[HSE] double perovskite tricalcium tellurate: calculated minimum vertical gap between the valence and conduction bands = 5.83 eV
[rev-vdW-DF2] ordered Ba₀.₅Sr₀.₅Cl₂ in R-3m, rhombohedral: bulk modulus B = 34 GPa
[r2SCAN and r2SCAN+rVV10] BiSr₄NTe in I4mm, tetragonal: electronic dielectric constant = 7.22, lattice contribution to the static dielectric constant = 10.3, RI = 2.69, birefringence = 0.110, normal-incidence reflectivity from ε∞ = 0.209, electronic polarizability = 35.4 Å³ per formula unit
[GGA-PBEsol] GdHgAsO in P4/nmm: largest atomic spin magnetic moment = 6.757 μB
[r2SCAN with HSE06's shift] amorphous Ge38Te62 (remark: a learned potential made the glass): refractive index at 1550 nm = 4.468
[r²SCAN] BaMg₂P₂O₈(01-12) surface in R-3, rhombohedral, terminated by O over Mg, O and O: surface energy σ = 0.83 J/m^2
[r²SCAN] ZnN in F-43m, cubic: density of states within about 0.4 eV of the Fermi energy = 0.704 states/eV per atom
[r²SCAN] ordered Si₀.₅Ge₀.₅ in Fmmm, orthorhombic, under 2 GPa: lowest zone-center optical phonon frequency (negative if imaginary) = 117.1 1/cm
[r²SCAN] ScBaTe₃ in C2/m, monoclinic (remark: doubtful: it relaxed to a cell whose proportions differ from the given one's by over 8%): effective mass of electrons = 0.55 m₀
[r2SCAN+rVV10] Cs2NpO2S2 in C2/m: magnetic moment per atom = 0.00 μB/atom
[r2SCAN+rVV10 with HSE06 band edges] TaC(100)/ML ZrSe₃ (remark: the sheet didn't stay whole; this method failed a lab check: a barrier's change between two contacts, against spectra): n-type barrier height = 0.335 eV, p-type barrier height = 0.889 eV
[GGA-PBEsol] wolframite-type iron orthovanadate in P2/c, monoclinic (remark: not the ground state): unit-cell edge length a = 4.468 Å, lattice parameter b = 5.495 Å, unit cell dimension c = 4.762 Å, mass density = 4.851 g/cm³, mean nearest-neighbour (NN) spacing = 1.806 Å, cell angle beta (conventional cell) = 90.50 degrees; vs experiment: a = 4.511, b = 5.527, c = 4.851 Å (on the paper's own axes); FeVO4 (P-1): density 3650 kg/m³, or 3.65 g/cm³
[r²SCAN] Sc5Co2Al4 in Pbam: max. atomic-sphere spin moment ms = 0.84 μB, average spin splitting within 1 eV below the valence band maximum = 0.021 eV, avg. spin splitting (CBM to CBM + 1 eV) = 0.018 eV, highest degree of spin polarisation of an electric current = 6 %, total energy of the lowest non-AM ordering minus that of the lowest AM ordering = -0.3 meV per magnetic atom
[LDA] Li₂GeTe₃ in Imm2, orthorhombic: cell volume per atom = 28.3 Å³/atom
[r²SCAN] gamma-titanium monohydride in P4₂/mmc, tetragonal: slope of ω(P) for the highest-energy phonon = 11.5 cm-1/GPa, Grueneisen coefficient of the highest-lying vibrational mode = 1.08, minimum phonon Gruneisen parameter with a low-frequency cutoff of 50 cm-1 = 0.94, bulk modulus (K) = 136 GPa
[GGA-PBEsol] ScSb2Se4Br in C2/m: calculated band gap Eg = 0.96 eV
[r²SCAN] ZnFrF₃ in Pm-3m, cubic: closest Zn–F contact distance = 2.14 Å, closest Fr–F contact distance = 3.02 Å
[r²SCAN] Ni7GaSb2As2 in I4/mmm: formation enthalpy = -0.24 eV/atom
[r2SCANh] Li8TcO6 in R-3: calculated minimum vertical gap between the valence and conduction bands = 3.27 eV, mass density = 3.32 g/cm³, decomposition energy (negative if stable) = -9 meV/atom
[r2SCAN+U] bismuth manganese trioxide (BiMnO₃) in P2₁/c, monoclinic: mh* at 12° from [10−1] = 0.78 m₀, mh* at 14° from [101] = 1.6 m₀, m*h,b = 1.9 m₀
[r2SCAN+D3(BJ)-ATM] Cd2ZnSeTe2 in P3m1, Sb substituting for Se (next to 3 Cd and 1 Zn), 1 in 6 (remark: doubtful: the moment doesn't fit the electron count, so bands are partly filled on this k-mesh): calculated max. energy gap near EF = 0.844 eV, calculated gap between the highest occupied and lowest unoccupied levels = 0.000 eV
[r²SCAN] ZnBa₂TeO₆ in C2/m, monoclinic: formation enthalpy = -2.21 eV/atom
[r2SCAN+rVV10 with HSE06 band edges] 2D heterostructure WSe₂/BiOI: CBO (WSe₂ − BiOI) = 1.268 eV
[r2SCAN with HSE06 band edges] CaTe₂O₅ in P2₁/c, monoclinic, Hᵢ: 0–0 transition energy for hole capture starting from charge state -1 = 2.90 eV, dFC (hole capture, initial charge state -1) = 1.87 eV, emission peak energy for radiative hole capture in charge state -1 = 1.03 eV, full width at half maximum of the emission band at room temperature for hole capture at charge -1 = 0.78 eV
[r2SCAN+rVV10] C₁₅H₁₀BrClO in P-1, triclinic: mh* at 16° from [110] = 4.3 m₀, mh* (23° from a*) = 12 m₀, mh* (5° from c) = 20 m₀
[PBEsol+DMFT] WVZr in Imma, orthorhombic: largest lasting magnetic moment of any d shell in the paramagnetic regime = 0.284 μB, instantaneous d-shell moment (maximum over sites) = 1.888 μB, quasiparticle mass enhancement = 1.157
[HSEsol] zircon lutetium vanadate: calculated band gap Eg = 4.58 eV; vs experiment: optical gap 3.76 eV (at an unstated temperature, by optical absorption, on a single crystal)
[GGA-PBEsol] AgZnVS2O2 in C2: mass density = 4.085 g/cm³, mean nearest-neighbour (NN) spacing = 1.974 Å, unit-cell edge length a = 7.161 Å, lattice parameter b = 9.109 Å, unit cell dimension c = 5.098 Å, cell angle beta (conventional cell) = 128.5 degrees
[r²SCAN] OsAcRa₂O₆ in Fm-3m, cubic: max. atomic-sphere spin moment ms = 1.37 μB
[r²SCAN] Zr₃C₂Bi in P6₃/mmc, hexagonal: bulk modulus B = 147 GPa
[r2SCAN+rVV10] In₂BiSe₄ in Imma, orthorhombic: formation enthalpy = -0.51 eV/atom
[HSE06+SOC] triclinic Bi₂Rh, mobile holes (h⁺): Seebeck coefficient α for a doping density of 1e+18/cm³ at 900 K = 7 μV/K, Seebeck coefficient α for a doping density of 1e+19/cm³ at 900 K = 8 μV/K, Seebeck coefficient α for a doping density of 1e+20/cm³ at 900 K = 12 μV/K, Seebeck coefficient α for a doping density of 1e+21/cm³ at 900 K = 40 μV/K